Simulation summary

Ir5Co7 (P3m1) / PBEsol+DMFT (remark: not the ground state) / γ: 138.7 mJ/(mol K²)
MoNiTi2 (P4/mmm) / r²SCAN / E above hull: 21 meV/atom / E_coh: 5.17 eV atom⁻¹ / density of states at the Fermi level: 0.65 per eV per atom / γ_band: 6.12 mJ/(mol K²) / theoretical density: 7.19 g/cm^3
amorphous silicon phosphorus magnesium oxide (Si0.71P0.15Mg0.14O1.935) / r²SCAN+rVV10 (remark: a learned potential made the glass) / vibrational entropy S_vib at room temperature: 1.74 k_B per atom / zero-point energy: 102 meV/atom
MoRhSi (Pnma) / r²SCAN / E above hull: 43 meV/atom / E_coh: 5.83 eV atom⁻¹ / density of states at the Fermi level: 0.25 per eV per atom / γ_band: 1.77 mJ/(mol K²) / theoretical density: 9.01 g/cm^3
LiNi2P2 (I4/mmm) / r²SCAN / CV,m at 50 K: 16.0 J/(mol K) / CV,m at 100 K: 53.5 J/(mol K) / CV,m at 200 K: 95.0 J/(mol K) / CV,m at 298 K: 109.5 J/(mol K) / CV,m at 600 K: 120.5 J/(mol K) / CV,m at 1000 K: 123.0 J/(mol K)
MoTe2 (P21/m), sheet, 1 layer / PBEsol+DMFT / γ: 1.779 mJ/(mol K²)
Ga3Ta5 (I4/mcm) / r²SCAN / CV,m at 50 K: 62.4 J/(mol K) / CV,m at 100 K: 132.8 J/(mol K) / CV,m at 200 K: 177.6 J/(mol K) / CV,m at 298 K: 188.8 J/(mol K) / CV,m at 600 K: 196.8 J/(mol K) / CV,m at 1000 K: 198.4 J/(mol K)
beta-MoGe2 (I4/mmm), -2.4% biaxial strain in the (100) plane / PBEsol+DMFT / γ: 1.134 mJ/(mol K²)
GeMn2Ni (P4/mmm) / r²SCAN / E above hull: 42 meV/atom / E_coh: 3.97 eV atom⁻¹ / density of states at the Fermi level: 0.57 per eV per atom / γ_band: 5.40 mJ/(mol K²) / theoretical density: 7.66 g/cm^3
Hf2AuZn6 (P-3m1) / r²SCAN / E above hull: 84 meV/atom / E_coh: 2.98 eV atom⁻¹ / density of states at the Fermi level: 0.54 per eV per atom / γ_band: 11.52 mJ/(mol K²) / theoretical density: 10.86 g/cm^3 / DFT+SOC formation energy: -0.207 eV atom⁻¹
ZrCoSn (P-62m) / r²SCAN / CV,m at 50 K: 19.5 J/(mol K) / CV,m at 100 K: 48.0 J/(mol K) / CV,m at 200 K: 66.3 J/(mol K) / CV,m at 298 K: 70.8 J/(mol K) / CV,m at 600 K: 73.8 J/(mol K) / CV,m at 1000 K: 74.4 J/(mol K)
Ag4CoCuW2 (P4/mmm) / PBEsol+DMFT / γ: 20.456 mJ/(mol K²)
Cl8IrKTl2 (P2/m) / r²SCAN+rVV10 / E above hull: 97 meV/atom / E_coh: 3.09 eV atom⁻¹ / density of states at the Fermi level: 0.44 per eV per atom / γ_band: 12.5 mJ/(mol K²) / theoretical density: 4.74 g/cm^3 / DFT+SOC formation energy: -1.094 eV atom⁻¹
As3Ca2Pd4Sb (P-4m2) / r²SCAN / E above hull: 66 meV/atom / E_coh: 3.93 eV atom⁻¹ / density of states at the Fermi level: 0.41 per eV per atom / γ_band: 9.7 mJ/(mol K²) / theoretical density: 7.11 g/cm^3 / DFT+SOC formation energy: -0.751 eV atom⁻¹
PX-phase O3PbTi / r²SCAN / phonon entropy at 50 K: 15.0 J/(mol K) / phonon entropy at 100 K: 39.0 J/(mol K) / phonon entropy at 200 K: 84.5 J/(mol K) / phonon entropy at 298 K: 121.0 J/(mol K) / phonon entropy at 600 K: 197.0 J/(mol K) / phonon entropy at 1000 K: 258.5 J/(mol K) [expt.: O3PbTi (distorted CaTiO3 type, P4mm): standard entropy 26.75 cal/(mol K) (298 K)]
Al2Cr2V3 (R-3m) / r²SCAN / E above hull: 53 meV/atom / E_coh: 4.20 eV atom⁻¹ / density of states at the Fermi level: 0.60 per eV per atom / γ_band: 9.94 mJ/(mol K²) / theoretical density: 5.37 g/cm^3
CoCuTi4 (P4/mmm), +1% biaxial strain in (110), no Poisson relaxation / PBEsol+DMFT / γ: 13.938 mJ/(mol K²)
Mn2RuRh9 (P4/mmm) / r²SCAN / E above hull: 14 meV/atom / E_coh: 5.29 eV atom⁻¹ / density of states at the Fermi level: 1.01 per eV per atom / γ_band: 28.4 mJ/(mol K²) / theoretical density: 11.48 g/cm^3
FeO4Sb (I41md) / r²SCAN, quasi-harmonic to first order, at constant pressure, with the electrons' part, if any / r2SCAN-calculated heat capacity Cp at room temperature: 111.6 J/(mol K)
tetragonal OPd / PBEsol / frequency of the lowest Γ-point optical mode (negative values denote imaginary frequencies): 155.4 cm-1 / mean linear expansion coefficient α at room temperature: 5.264 ppm/K / CTE perpendicular to c at room temperature: 4.870 ppm/K / CTE ∥ c at room temperature: 6.054 ppm/K / average Grüneisen parameter at room temperature: 1.060 / constant-pressure heat capacity (Cp) at room temperature: 38.56 J/(mol K) [expt.: linear thermal expansion coefficient 6.7 10⁻⁶/K (tetragonal, along a, 293 to 1023 K), linear thermal expansion coefficient 7.7 10⁻⁶/K (tetragonal, along c, 293 to 1023 K), heat capacity 31.4 J/(mol K) (298 K)]
PdSnTm (Pnma) / r²SCAN (remark: 4f levels left out) / E above hull: 15 meV/atom / density of states at the Fermi level: 0.39 per eV per atom / γ_band: 2.73 mJ/(mol K²) / theoretical density: 10.23 g/cm^3 / DFT+SOC formation energy: -0.958 eV atom⁻¹
AlB2GaN4 (Pm) / r²SCAN / frequency of the lowest Γ-point optical mode (negative values denote imaginary frequencies): 204.5 cm-1 / mean linear expansion coefficient α at room temperature: 3.529 ppm/K / average Grüneisen parameter at room temperature: 1.077 / constant-pressure heat capacity (Cp) at room temperature: 105.44 J/(mol K) / 298.15 K entropy: 66.768 J/(mol K)
MoP (P-6m2) / PBEsol+DMFT / γ: 2.006 mJ/(mol K²) [expt.: Sommerfeld coefficient 2.38 mJ/(mol K²) (from the heat capacity, on a single crystal)]
CGaV2 (R-3m) / r²SCAN / E above hull: 75 meV/atom / E_coh: 5.46 eV atom⁻¹ / density of states at the Fermi level: 0.51 per eV per atom / γ_band: 4.84 mJ/(mol K²) / theoretical density: 6.38 g/cm^3 [expt.: CGaV2 (P63/mmc): density 6.39 g/cm³ (theoretical density from lattice parameters)]